formula	symmetry	theory	Gd spin moment [μB]	lab value
perovskite ScGdO3	-	DFT (r2SCAN)	6.85	-
cubic GdB6	Pm-3m	PBE0	7.07	ordered moment 6.9 μB (for Gd, by neutron diffraction)